Computed values

[DFT (r2SCAN)] InN5SiZr2 [P4/ncc]: mean atomic volume = 11.7 Å³ per atom
[DFT (r2SCAN)] Au3Ba4Ga [Pmm2]: absorption cross section per unit volume of a small sphere in water from 400 to 700 nm = 35 μm²/μm³, absorption cross section per unit volume of a small sphere in water from 700 to 1350 nm = 9.0 μm²/μm³
[DFT (r2SCAN)] Al2Si3U3 [I4cm]: mean atomic volume = 20.7 Å³ per atom
[r2SCAN+U+rVV10] Br6MnPbTl2 [R-3]: E_hull = 54 meV per atom, volumetric mass density = 5.79 g/cc, ΔEf with SOC = -0.976 eV atom⁻¹
[r2SCAN+rVV10] AgBr2Cl6 [C2/c]: average Bader volume of Ag = 17.8 Å³, average Bader volume of Br = 30.2 Å³, average Bader volume of Cl = 28.2 Å³
[PBEsol+DMFT] ScPtNiGa [P63mc]: highest long-lived on-site d-electron moment in the paramagnetic (PM) phase = 0.048 μ_B, largest instantaneous d-electron local moment = 0.992 μ_B, ratio of the quasiparticle effective mass to the band mass = 1.089
[MACE-MPA-0 (machine-learned potential)] Ba2ClGaO3 [P4/nmm]: c44 = 33.80 GPa, isotropic Poisson ratio (VRH) = 0.263, aggregate compressional wave velocity VP = 4.486 km/s, polycrystalline shear wave velocity = 2.543 km/s, θD from the mean sound velocity = 318.0 K
[hybrid DFT (HSE06)] O2PbSr [C2/c]: calculated min. direct gap = 2.24 eV
[hybrid DFT (HSE06)] MoO6TaV2 [R3] (remark: doubtful): largest local spin magnetic moment μ_spin = 2.514 μ_B
[DFT (r2SCAN)] Ge3Nb2Zr3 [P63/mcm]: Zr 4d PDOS at EF (states/eV/Zr atom) = 0.75, Nb 4d PDOS at EF (states/eV/Nb atom) = 0.89, Ge 4s PDOS at EF (states/eV/Ge atom) = 0.014, Ge 4p PDOS at EF (states/eV/Ge atom) = 0.064
[DFT (r2SCAN)] ordered Ba0.6Sr0.4 [P21/m]: volumetric mass density = 3.08 g/cc
[DFT (r2SCAN)] As2Co3Sc [C2/m]: 4p orbital population per As atom (occupied states) = 3.8, centroid of the occupied As 4p PDOS (EF = 0) = -4.95 eV
[DFT (r2SCAN)] La6RuRh2Ir [R3]: G-modulus = 17.6 GPa, elastic modulus (E) = 47.5 GPa, Poisson's ratio = 0.35, volumetric mass density = 7.54 g/cc, incompressibility K = 53.3 GPa, universal anisotropy factor AU = 0.14
[r2SCAN+rVV10 with HSE06 band edges] beta-GaS, H_i defect, at the chemical potential limit most favorable to the defect: midgap formation energy = 1.98 eV
[r2SCAN+U] CrO11P4 [P-1]: magnetisation μ0M = 0.22 T
[r2SCAN+rVV10] As4Ba4Ga [P42/nmc]: ΔEf = -1.19 eV atom⁻¹
[revPBE] delafossite CrO2Pd: lattice parameter a = 2.960 angstrom, unit-cell parameter c = 18.394 angstrom [lab value: a = 2.923, c = 18.093 Å (delafossite, 300 K, hexagonal setting, synchrotron X-ray powder diffraction)]
[r2SCAN+U] CrNiO4 [Cmcm]: Cr–O nearest-neighbor distance = 1.61 angstrom, Ni–O nearest-neighbor distance = 2.02 angstrom
[DFT (r2SCAN)] AsPd12Sn3 [P4/mmm]: resistivity–mean free path product along the worst axis = 81.7 ×10⁻¹⁶ Ω m²
[DFT (r2SCAN)] MgCrPd6 [P4/mmm]: Cr quadrupolar coupling constant CQ (absolute value) = 2.21 MHz, highest zero-field quadrupole resonance frequency of the Cr nuclei = 1.11 MHz
[DFT (r2SCAN)] (210) rocksalt MgO surface, MgO termination above MgO: Δz of surface Mg (positive away from the slab center) = -0.07 angstrom, Δz of surface O (positive away from the slab center) = 0.01 angstrom
[DFT (r2SCAN)] Cs2Nb6O18Ti [P-3m1]: average Bader volume of Cs = 38.3 Å³, average Bader volume of Ti = 6.8 Å³, average Bader volume of Nb = 9.3 Å³, average Bader volume of O = 14.8 Å³
[DFT (r2SCAN)] C2CoFeLu2 [P42/mcm]: maximum magnetic moment on an individual atom = 1.86 μ_B, magnetisation μ0M = 0.00 T, absolute DOS spin polarization at EF = 0.00 %, energy by which FM order is favored over the best competing order = -145 meV per magnetic atom
[r2SCAN+rVV10] ordered LaTe2Se0.5S0.5 [Amm2]: mean atomic volume = 29.3 Å³ per atom
[DFT (r2SCAN)] In4Sn5 [C2/m]: G-modulus = 19.0 GPa, elastic modulus (E) = 50.3 GPa, Poisson's ratio = 0.32, volumetric mass density = 7.15 g/cc, incompressibility K = 46.2 GPa, universal anisotropy factor AU = 3.1
[DFT (r2SCAN)] Al2PdTi [P4/mmm]: Ti 3d PDOS at EF (states/eV/Ti atom) = 0.78, Pd 4d PDOS at EF (states/eV/Pd atom) = 0.15, Al 3p PDOS at EF (states/eV/Al atom) = 0.16
[DFT (r2SCAN)] AgMo4TaW2 [P4/mmm]: phonon-limited basal-plane resistivity at room temperature = 25.70 micro-ohm cm, c-axis electron-phonon resistivity at room temperature = 23.23 micro-ohm cm, electron-phonon interaction constant lambda = 0.421, electron mean free path at room temperature = 5.803 nm
[DFT (r2SCAN)] BiPd8Si2 [C2/m]: stiffness coefficient c44 = 67.6 GPa, stiffness coefficient c55 = 33.6 GPa, stiffness coefficient c66 = 75.8 GPa, stiffness coefficient c15 = -12.8 GPa, stiffness coefficient c25 = 0.0 GPa, stiffness coefficient c35 = -3.0 GPa
[r2SCAN+rVV10] Li2ThSb2 [P-3m1]: E_hull = 10 meV per atom, crystal binding energy relative to isolated atoms = 3.94 eV atom⁻¹, volumetric mass density = 6.07 g/cc, ΔEf with SOC = -0.903 eV atom⁻¹
[DFT (r2SCAN)] BiHf2Nb [P4/mmm]: interband part of Im ε(ω) at a photon energy of 0.5 eV = 20, interband part of Im ε(ω) at a photon energy of 0.75 eV = 30, interband part of Im ε(ω) at a photon energy of 1 eV = 30, interband part of Im ε(ω) at a photon energy of 1.25 eV = 27, interband part of Im ε(ω) at a photon energy of 1.5 eV = 27, interband part of Im ε(ω) at a photon energy of 2 eV = 22
[r2SCAN+D3(BJ)] GaHgSTe [P-3m1]: softest optical mode frequency at q = 0 (negative if unstable) = 13.27 cm⁻¹
[DFT (r2SCAN)] PrFeSi [P4/nmm]: interband part of Im ε(ω) at a photon energy of 0.5 eV = 72, interband part of Im ε(ω) at a photon energy of 0.75 eV = 37, interband part of Im ε(ω) at a photon energy of 1 eV = 26, interband part of Im ε(ω) at a photon energy of 1.25 eV = 22, interband part of Im ε(ω) at a photon energy of 1.5 eV = 19, interband part of Im ε(ω) at a photon energy of 2 eV = 14